Crystal & Symmetry & Case & experiment & Method & Remark & Result \\
\hline
Fe$_{2}$Pt$_{3}$Mn & C2/m & - & - & r2SCAN+rVV10 & not the ground state & formation energy per atom -0.42 eV/atom \\
CaZrTi$_{2}$O$_{7}$ & C2 & - & - & r²SCAN & - & electron mass 12° off the [101] direction 4.8 m_0; electron mass 3° off the [10$\bar{1}$] direction 5.6 m_0; b-axis electron effective mass 5.8 m_0 \\
Co$_{4}$AlSi$_{6}$P & P$\bar{4}$3m & spin-orbit: if heavy & - & phonons alone in r2SCAN, at 300 K & - & intrinsic (phonon-limited) resistivity ρ at 300 K 13.63 micro-ohm cm; electronic mean free path ℓ at T = 300 K from r²SCAN, with any spin–orbit coupling correction included 8.4 nm \\
ZnTiO$_{3}$(01$\bar{1}$5) covered by BeS(110), coincidence cell 3 & - & - & - & r2SCAN+rVV10 with HSE06 band edges & - & valence band discontinuity ΔE$_{v}$ (positive if higher in BeS) 1.69 eV; conduction band discontinuity ΔE$_{c}$ (positive if higher in BeS) 1.01 eV \\
C$_{22}$H$_{28}$MnN$_{4}$O$_{6}$ & P$\bar{1}$ & - & - & r2SCAN + spin-orbit coupling & - & spin magnetisation 0.11 T \\
ReTe2 & P-1 & sheet, 2 layers & - & HSE12 & - & calculated E$_{gap}$ 1.41 eV \\
RbLiTeCl6 & P312 & - & - & r2SCAN+rVV10 & - & effective mass of electrons in the (001) plane 2.5 m_0; electron m* (∥ c) 1.7 m_0 \\
CsK$_{2}$Fe$_{3}$(P$_{2}$O$_{7}$)$_{2}$Cl & P$\bar{1}$ & - & - & r2SCAN+U & - & ΔE$_{hull}$ 0.0 meV/atom; density 3.38 g/cm³ \\
trigonal La$_{2}$O$_{3}$(0001)/Sr$_{2}$NI(0001) & - & - & - & r2SCAN+rVV10 & - & work of separation (WoS) 0.30 J/m²; shortest distance across the interface 3.45 Å; interfacial dipole energy 0.16 eV \\
Rb$_{2}$HfGe$_{3}$O$_{9}$ & P6$_{3}$/m & - & - & r²SCAN & - & ΔE$_{hull}$ 0.0 meV/atom; cohesion energy 5.34 eV/atom; density 4.96 g/cm³; ΔH$_{f}$ (incl. SOC) -2.331 eV/atom \\
TiMnPt$_{2}$ & I4/mmm & double counting: fixed, bands: r2scan, kelvin: 600 & - & r2SCAN+DMFT at 600 K with a fixed double counting & - & minimum of the magnetic-ion character at the VBM and at the CBM (DMFT, 0 if gapless or if the gap is set by a wide band) 0.00 %; average long-lived magnetic moment of the Mn atoms from DMFT 3.34 μ_B \\
NaCaSiO$_{3}$(OH) & P2$_{1}$ & - & - & r²SCAN & - & shortest H–O bond length 1.03 Å; shortest Si–O bond length 1.61 Å; shortest Na–O bond length 2.28 Å; shortest Ca–O bond length 2.31 Å \\
beta-FeB & - & - & volume = 8.23 Å³/atom (300 K, diffraction) & r²SCAN & - & atomic volume 8.1 Å3/atom \\
AcPd$_{4}$Al & Cmmm & - & - & r²SCAN & - & intraband plasma frequency 3.60 eV; RMS Fermi velocity 6.06 ×10⁵ m/s; resistivity–mean free path product (ρλ) 24.8 ×10⁻¹⁶ Ω m²; smallest principal plasma frequency 3.21 eV; largest intraband plasma frequency 4.09 eV; product of resistivity and electron mean free path along the most favourable axis 19.0 ×10⁻¹⁶ Ω m² \\
TiPd2Al3 & P4/mmm & - & - & r²SCAN & - & formation energy per atom -0.75 eV/atom \\
chalcopyrite AgAlS$_{2}$ & - & (001) biaxial strain, ε = +1.2% & unstrained AgAlS2 (chalcopyrite, I-42d): band gap = 3.13 eV & GLLB-SC & - & calculated E$_{gap}$ 3.74 eV \\
BaAg6O4 & Pnna & - & - & r²SCAN & - & EFG V$_{zz}$ (Ba) -8.11 ×10²¹ V/m²; electric field gradient asymmetry η at the barium nucleus 0.29; Ba NQCC (absolute value) 46.3 MHz; max. NQR freq. (Ba) 23.5 MHz \\
Ti11Mn8SnH8 & C2/m & - & - & r²SCAN & - & density 5.48 g/cm³; cohesion energy 3.84 eV/atom; density of states at the Fermi level 0.64 per eV per atom \\
CaCdSn & P$\bar{6}$2m & - & - & HSE06 + spin-orbit coupling & - & intrinsic electron or hole concentration at 300 K 1.2e+20 per cm³; intrinsic electron or hole concentration at 600 K 1.5e+20 per cm³; intrinsic electron or hole concentration at 900 K 1.9e+20 per cm³ \\
V$_{4}$O$_{3}$F$_{9}$ & P1 & - & - & r2SCAN+U & - & hole mass along an axis tilted 7° from [110] 2.3 m_0; hole mass along an axis tilted 5° from [1$\bar{1}$0] 6.3 m_0 \\
Mg(0001)/PtCoO$_{2}$(01$\bar{1}$2) & - & - & - & r2SCAN+rVV10 & - & work of separation (WoS) 2.58 J/m²; shortest distance across the interface 2.03 Å; work function of Mg minus that of PtCoO$_{2}$ -1.25 eV \\
V2RhPtH & P4/mmm & - & - & r²SCAN & - & average Bader volume of V 9.5 Å³; average Bader volume of Rh 15.2 Å³; average Bader volume of Pt 19.6 Å³; average Bader volume of H 3.3 Å³ \\
Cd$_{3}$Te$_{2}$Se & Cc & - & - & r²SCAN & - & Kurtz–Perry effective second-harmonic generation coefficient d$_{KP}$ 48.1 pm/V; largest nonlinear optical coefficient d with fundamental and second harmonic polarised in the same direction 66.3 pm/V; Miller δ 0.198 pm/V \\
YC2 on CdS(10-10) & - & - & - & r2SCAN with HSE06 band edges & this method failed its lab check & electron barrier height 0.13 eV; hole barrier height 2.03 eV \\